Q: What does r2SCAN+SOC give for Cr5IrV6 [Immm]?
A: The magnetization due to electron spin is 0.15 T.

Task: estimate the HSE06 result for a N_i center in amorphous AlN (remark: this method missed its lab check in oxides; a learned potential made the glass; only 2 of 6 sites gave a value).
Answer: standard deviation over sites of the vertical charge transition level above the VBM, charge 0 to +1 0.06 eV

Task: estimate the HSE06+SOC result for electron transport in Ba4O10Zr3 [I4/mmm].
Answer: Seebeck coefficient at room temperature and a carrier concentration of 1e+18 cm⁻³ -469 uV/K, Seebeck coefficient at room temperature and a carrier concentration of 1e+19 cm⁻³ -273 uV/K, Seebeck coefficient at room temperature and a carrier concentration of 1e+20 cm⁻³ -103 uV/K and Seebeck coefficient at room temperature and a carrier concentration of 1e+21 cm⁻³ -42 uV/K

Task: estimate the r2SCAN result for GaPd8Pt2 [C2/m].
Answer: spectral reflectance R(λ) at 450 nm 64 %, spectral reflectance R(λ) at 550 nm 69 %, spectral reflectance R(λ) at 633 nm 73 % and spectral reflectance R(λ) at 650 nm 73 %

Task: estimate the r2SCAN+rVV10 result for Au2BaSiTe4(010) [I222].
Answer: VBM depth below vacuum 5.3 eV

Q: What does r2SCAN+rVV10 give for CsKRbSb [P-3m1]?
A: The enthalpy of formation is -0.6 eV per atom.

Task: estimate the LDA result for CdTe [P63/mmc].
Answer: atomic volume 27 Å3/atom
When CdTe (F-43m) is measured, the volume is 34.01 Å³/atom (diffraction).

Task: estimate the r2SCAN+rVV10 result for GeS [P63mc].
Answer: average Bader charge of Ge 0.81 e and average Bader charge of S -0.81 e

Q: What does r2SCAN give for Hf2Ir3Mg [P4/mmm]?
A: The unscreened Drude plasma energy is 5.02 eV, the minimum principal-axis bare plasma energy ħω_p,min is 3.50 eV, the lowest volume plasmon energy E_p is 16.23 eV, the solar absorptance α_s (opaque) is 42 %, the visible transmittance T_vis at a film thickness of 10 nm is 26 % and the hyperbolic bandwidth is 0.00 eV.

Q: What does HSE06 give for Ni3P4Sc2 [P-4m2]?
A: The computed energy band gap is 0.0 eV.

Task: estimate the r2SCAN shifted to the HSE06 gap result for AmO6PaRa2 [Fm-3m].
Answer: refractive index n (λ → ∞) 1.97, ε_inf 3.86, 589 nm refractive index 2.00, Abbe number (ν_d) 34, direct absorption edge (α = 1 μm⁻¹) 3.29 eV and computed absorption threshold measured from the band-gap energy 0.18 eV

Q: What does HSE06+SOC give for valence-band holes in mercury(II) hydroxide nitrate [P2_1/c] (remark: The holes are so heavy that they may hop rather than move in bands, which the calculation assumes)?
A: The Seebeck coefficient at 600 K and a carrier concentration of 1e+18 cm⁻³ is 829 uV/K, the Seebeck coefficient at 600 K and a carrier concentration of 1e+19 cm⁻³ is 630 uV/K, the Seebeck coefficient at 600 K and a carrier concentration of 1e+20 cm⁻³ is 432 uV/K and the Seebeck coefficient at 600 K and a carrier concentration of 1e+21 cm⁻³ is 234 uV/K.

Task: estimate the r2SCAN result for Li2B2Se5 [C2/c].
Answer: elastic stiffness constant C11 86.0 GPa, elastic stiffness constant C12 29.8 GPa, elastic stiffness constant C13 22.6 GPa, elastic stiffness constant C22 74.1 GPa, elastic stiffness constant C23 27.5 GPa and elastic stiffness constant C33 98.8 GPa

Task: estimate the rVV10 result for B1 barium sulfide.
Answer: atomic volume 33 Å3/atom
When it is measured, the volume is 32.58 Å³/atom (diffraction).

Task: estimate the r2SCAN+rVV10 result for C4H7Cl3O [P2_1/c].
Answer: occupation n_2p per C atom 2.7, occupied C 2p band center relative to the valence band maximum -5.09 eV, occupation n_1s per H atom 0.6, occupied H 1s band center relative to the valence band maximum -4.80 eV, occupation n_2p per O atom 4.6 and occupied O 2p band center relative to the valence band maximum -3.13 eV

Task: estimate the r2SCAN result for LiRhSn(10-12) [P6_3/mmc] (remark: perhaps lowered by a distortion).
Answer: surface energy σ 0.9 J/m2

Q: What does MACE-MPA-0 (machine-learned potential) give for Ge2SSeSnTe [Cm] (remark: doubtful: the cell and its end members may not have kept one structure)?
A: The ΔE_mix vs. P3m1 SnGe2SeTe2 and P3m1 SnGe2SeS2 is 4.164 meV atom⁻¹.

Task: estimate the r2SCAN result for HfRhPtAl [I-4m2].
Answer: mean ε2 over 800–2500 nm (interband only, no Drude term) 28

Q: What does HSE12s give for Ag2ScF5 [Immm]?
A: The computed E_g^dir is 4.009 eV.

Task: estimate the HSE06 result for C on P's site next to C on P's site in zinc-blende InP [F-43m] (remark: at or just beyond a band edge in HSE06).
Answer: (4+/2+) charge transition level above the VBM -0.08 eV and (4+/2+) charge transition level below the CBM 1.43 eV

Task: estimate the r2SCAN shifted to the HSE06 gap result for Na5AuO2Se [P4/mmm].
Answer: refractive index n (λ → ∞) 1.85, ε_inf 3.41, 589 nm refractive index 1.92, birefringence in the long-wavelength limit 0.107, birefringence at a wavelength of 589 nm 0.122 and Abbe number (ν_d) 16

Q: What does r2SCAN give for FeIr2Ni [I-4m2]?
A: The G-modulus is 121 GPa, the modulus of elasticity in tension is 317 GPa, the ν is 0.31, the volumetric mass density is 16.1 g/cm3, the K is 271 GPa and the A_U is 0.60.

Task: estimate the r2SCAN+D3 result for rocksalt strontium oxide [Fm-3m].
Answer: B_0 97 GPa
In experiments on it, the bulk modulus is 91.21 GPa (rock salt, single crystal, 298 K, adiabatic, ultrasonic pulse).

Q: What does r2SCAN give for a free-standing 2D crystal of Cu2S4V?
A: The DOS within ~0.4 eV of E_F is 0.525 states/eV per atom, the near-E_F spin polarization is -36.44 % and the largest single-site spin moment (m_max) is 0.180 Bohr magnetons.